According to r2SCAN+U+rVV10, the tungsten chloride WCl4 [No. 2] has a S_vib(50 K) of 25.0 J/(mol K), a S_vib(100 K) of 63.0 J/(mol K), a S_vib(200 K) of 125.0 J/(mol K), a S_vib(298 K) of 169.0 J/(mol K), a S_vib(600 K) of 252.5 J/(mol K) and a S_vib(1000 K) of 315.0 J/(mol K). Experiment gives WCl4 (C2/m) a standard entropy of 198.3 J/(mol K) (298 K). At the DFT (r2SCAN) level, Ta4FeGa intermetallic [No. 124] shows a ΔE_hull of 25 meV atom⁻¹, an E_coh per atom of 6.72 eV/atom, a DOS at EF of 0.63 per eV per atom, a bare Sommerfeld coefficient of 8.82 mJ/(mol K²), a calculated density of 14.35 g/cc and a SOC-corrected formation energy of -0.172 eV/atom. According to DFT (r2SCAN), the yttrium nickel boride YNi3B2 [No. 191] has a ΔE_hull of 73 meV atom⁻¹, an E_coh per atom of 5.53 eV/atom, a DOS at EF of 0.62 per eV per atom, a bare Sommerfeld coefficient of 8.76 mJ/(mol K²) and a calculated density of 7.19 g/cc. At the DFT (r2SCAN) level, the indium gallium aluminum phosphide InGa2AlP4 [No. 82] shows a lowest zone-center optical phonon frequency (negative if imaginary) of 101.5 cm⁻¹, a mean linear thermal expansivity at 300 K of 4.413 ×10⁻⁶ K⁻¹, a macroscopic Grüneisen parameter at 300 K of 0.662, a Cp at 300 K of 173.52 J/(mol K) and a standard entropy at 298.15 K of 204.24 J/(mol K). According to PBEsol+DMFT at 600 K with a fixed double counting, TiTa4 intermetallic [No. 166] has a share of the density of states projected onto magnetic ions at the poorer gap edge in dynamical mean-field theory (0 if there is no gap or a wide band sets it) of 0.00 % and an electronic heat capacity coefficient by DMFT of 19.30 mJ/(mol K²). At the PBEsol+DMFT level, La2LuNi2 intermetallic [No. 65] shows a linear specific heat coefficient γ of 9.370 mJ/(mol K²). At the DFT (r2SCAN) level, Ti2PtGa3 intermetallic [No. 194] shows a ΔE_hull of 67 meV atom⁻¹, an E_coh per atom of 4.56 eV/atom, a DOS at EF of 0.35 per eV per atom, a bare Sommerfeld coefficient of 4.98 mJ/(mol K²), a calculated density of 8.94 g/cc and a SOC-corrected formation energy of -0.624 eV/atom. At the PBEsol+DMFT level, the vanadium boride VB2 [No. 166] shows a linear specific heat coefficient γ of 1.161 mJ/(mol K²). Measurements on VB2 (P6/mmm) find a Sommerfeld coefficient of 4.74 mJ/(mol K²). According to DFT (r2SCAN), Ca2Ge [Pnma] has a S_vib(50 K) of 11.7 J/(mol K), a S_vib(100 K) of 38.7 J/(mol K), a S_vib(200 K) of 81.0 J/(mol K), a S_vib(298 K) of 108.9 J/(mol K), a S_vib(600 K) of 160.2 J/(mol K) and a S_vib(1000 K) of 198.0 J/(mol K). At the PBEsol+DMFT level, CoCuAl3 [R3m] shows a linear specific heat coefficient γ of 10.915 mJ/(mol K²). According to DFT (PBEsol), Si-III (under 4 GPa pressure) has a lowest zone-center optical phonon frequency (negative if imaginary) of 132.8 cm⁻¹, a Cp at 300 K of 20.32 J/(mol K) and a standard entropy at 298.15 K of 22.22 J/(mol K). Measurements on Si (Fd-3m) at ambient pressure find a standard entropy of 18.83 J/(mol K) (298.15 K). Measurements on Si (cubic, Fd-3m) at ambient pressure find a heat capacity of 19.7 J/(mol K) (300 K). According to DFT (r2SCAN), a-Fe54Co34Ta12 (at.%) (remark: a learned potential made the glass) has a vibrational entropy at 300 K of 3.70 k_B per atom and a zero-point energy per atom of 35.3 meV atom⁻¹. According to DFT (r2SCAN), Sr2Cu3Zn [Fmmm] has a ΔE_hull of 52 meV atom⁻¹, an E_coh per atom of 2.87 eV/atom, a DOS at EF of 0.51 per eV per atom, a bare Sommerfeld coefficient of 7.14 mJ/(mol K²) and a calculated density of 5.22 g/cc. At the DFT (r2SCAN) level, the chromium manganese aluminum boride CrMnAlB2 [No. 38] shows a ΔE_hull of 7 meV atom⁻¹, an E_coh per atom of 4.93 eV/atom, a DOS at EF of 0.39 per eV per atom, a bare Sommerfeld coefficient of 4.60 mJ/(mol K²) and a calculated density of 5.50 g/cc. According to DFT (r2SCAN), TaRhIrZn intermetallic [No. 119] has a ΔE_hull of 0.0 meV atom⁻¹, an E_coh per atom of 6.16 eV/atom, a DOS at EF of 0.27 per eV per atom, a bare Sommerfeld coefficient of 2.56 mJ/(mol K²), a calculated density of 15.32 g/cc and a SOC-corrected formation energy of -0.658 eV/atom. At the ab initio molecular dynamics (r2SCAN, at a learned potential's melting point) level, BaYTl2 [P4/mmm] shows a ΔH_fus (AIMD) of 69.2 kJ/mol, a relative volume change upon fusion of 11.2 %, a V_solid at the calculated melting point Tm (ab initio MD) of 34.48 Å^3/atom, a ρ_liq at the calculated Tm (AIMD) of 6.87 g/cc, a mean atomic D_liq at the calculated Tm (ab initio MD) of 1.0 10⁻⁵ cm²/s and a N(EF) of the liquid at the calculated Tm (AIMD) of 0.80 per eV and atom. According to r2SCAN+rVV10, Ca6RhBi2 intermetallic [No. 189] has a ΔE_hull of 39 meV atom⁻¹, an E_coh per atom of 3.39 eV/atom, a DOS at EF of 0.26 per eV per atom, a bare Sommerfeld coefficient of 5.58 mJ/(mol K²), a calculated density of 4.68 g/cc and a SOC-corrected formation energy of -0.687 eV/atom. At the DFT (r2SCAN) level, Ti4CrRh3 [P4/mmm] shows a ΔE_hull of 32 meV atom⁻¹, an E_coh per atom of 5.44 eV/atom, a DOS at EF of 0.79 per eV per atom, a bare Sommerfeld coefficient of 14.88 mJ/(mol K²) and a calculated density of 7.90 g/cc. According to DFT (r2SCAN), the chromium aluminum carbide Cr2AlC [No. 166] has a S_vib(50 K) of 2.0 J/(mol K), a S_vib(100 K) of 14.0 J/(mol K), a S_vib(200 K) of 47.2 J/(mol K), a S_vib(298 K) of 75.6 J/(mol K), a S_vib(600 K) of 136.4 J/(mol K) and a S_vib(1000 K) of 185.2 J/(mol K). According to r2SCAN+U, orthorhombic CrVO4 has an equilibrium volume at 300 K of 11.61 Å^3/atom, a ρ(300 K) of 3.98 g/cc, a static bulk modulus B0 of 103 GPa, a bulk modulus at 0 K of 101 GPa, a bulk modulus at 300 K of 101 GPa and a Cp at 300 K of 105.6 J/(mol K). Experiment gives it a volume of 11.38 Å³/atom (diffraction) and a bulk modulus of 63 GPa (CrVO4-type). According to PBEsol+DMFT, Zr2Co2Li intermetallic [No. 71] (-3% strain applied along the [010] axis) has a linear specific heat coefficient γ of 13.150 mJ/(mol K²). According to DFT (r2SCAN), Sr2AlO3F [No. 129] has a heat capacity Cv at 50 K of 21.0 J/(mol K), a heat capacity Cv at 100 K of 63.0 J/(mol K), a heat capacity Cv at 200 K of 114.8 J/(mol K), a heat capacity Cv at 298 K of 140.0 J/(mol K), a heat capacity Cv at 600 K of 164.5 J/(mol K) and a heat capacity Cv at 1000 K of 170.8 J/(mol K). At the DFT (r2SCAN) level, Ta2SeS2 [No. 11] shows a ΔE_hull of 28 meV atom⁻¹, an E_coh per atom of 5.94 eV/atom, a DOS at EF of 0.41 per eV per atom, a bare Sommerfeld coefficient of 4.80 mJ/(mol K²), a calculated density of 8.86 g/cc and a SOC-corrected formation energy of -1.069 eV/atom. According to PBEsol+DMFT, a two-dimensional crystal of ordered NiTe0.5Se1.5 [No. 166] (thickness of 2 layers) has a linear specific heat coefficient γ of 4.020 mJ/(mol K²).